{"compound": "Co₆GeSi₂", "space_group": "P-62m", "system": "in the Pd₆GeSi₂ lattice", "method": "PBE", "mean distance to the nearest neighbour [Å]": 2.511, "mean distance from the Co site to its first shell of neighbours [Å]": 2.792}
{"compound": "Rb6AlSb3", "space_group": "P21/m", "method": "r²SCAN+rVV10", "volume [Å³ per atom]": 39.7, "lab value": "volume = 40.44 Å³/atom (diffraction)"}
{"compound": "sodium radium antimonide (Na₂RaSb₂)", "space_group": "I4/mmm", "method": "r²SCAN+rVV10", "density [g/cm³]": 5.12, "energy above competing phases [meV/atom]": 11, "cohesive energy [eV/atom]": 2.68}
{"compound": "strontium zirconium fluoride (Sr₂ZrF₈)", "space_group": "I-42m", "method": "r2SCAN", "formation energy [eV per atom]": -4.13}
{"compound": "ZnTe doped with arsenic (10^19.42 cm⁻³) and sulfur (10^20.7 cm⁻³) at a growth temperature of 1000 °C and an anion share of 0.3", "method": "VASP (PBEsol with hybrid band edges)", "log10 of the holes per cm³": 19.40, "acceptor level [eV]": 0.0495, "log10 of the compensating charge per cm³": 18.04, "supersaturation [eV]": -0.0169}
{"compound": "Cs₃Nb(O₂)₄", "space_group": "I-42m", "method": "r²SCAN+rVV10", "magnetic moment [μB per atom]": 0.00}
{"compound": "YCo4B4", "space_group": "P42/nmc", "system": "no spin", "method": "r2SCAN", "density [g/cm³]": 7.12, "cohesive energy [eV/atom]": 5.72, "states at Fermi level [per eV per atom]": 0.612}
{"compound": "Ag-Zn-In compound AgZnIn₄", "space_group": "I422", "method": "PET-OMAD, Reuss's bound at 300 K, on a structure that the potential relaxed and DFT didn't", "Reuss bulk modulus at 300 K by a learned potential [GPa]": 50.2}
{"compound": "rubidium lithium beryllium fluoride (RbLiBeF₄)", "space_group": "P6₃", "method": "DD-r²SCANH with spin-orbit coupling", "theoretical band gap [eV]": 13.45}
{"compound": "GdScGe", "space_group": "I4/mmm", "method": "r2SCAN", "bulk modulus [GPa]": 75}
{"compound": "InBN2", "space_group": "P-4m2", "system": "-1% biaxial strain in the (110) plane", "method": "PBEsol", "longitudinal speed of sound in a polycrystal [km/s]": 7.654, "transverse speed of sound in a polycrystal [km/s]": 4.188, "elastic Debye temperature [K]": 650.2}
{"compound": "CsCl-type TmIn", "method": "PBE", "density [g/cm³]": 9.14, "energy above competing phases [meV/atom]": 8, "states at Fermi level [per eV per atom]": 0.59}
{"compound": "BaCuSF", "space_group": "P4/nmm", "method": "r2SCAN", "volume [Å³ per atom]": 19.0}
{"compound": "lanthanum cobalt carbide (LaCoC)", "space_group": "P4₂/mmc", "method": "r²SCAN+rVV10", "density [g/cm³]": 6.67, "cohesive energy [eV/atom]": 5.84, "states at Fermi level [per eV per atom]": 0.47}
{"compound": "BaBeF4", "space_group": "I41/a", "method": "r2SCAN", "density [g/cm³]": 4.40, "energy above competing phases [meV/atom]": 36, "cohesive energy [eV/atom]": 5.46}
{"compound": "lorenzenite (Na₂Ti₂Si₂O₉)", "method": "HSE06", "volume [Å³ per atom]": 11.0, "lab value": "volume = 11.04 Å³/atom (diffraction)"}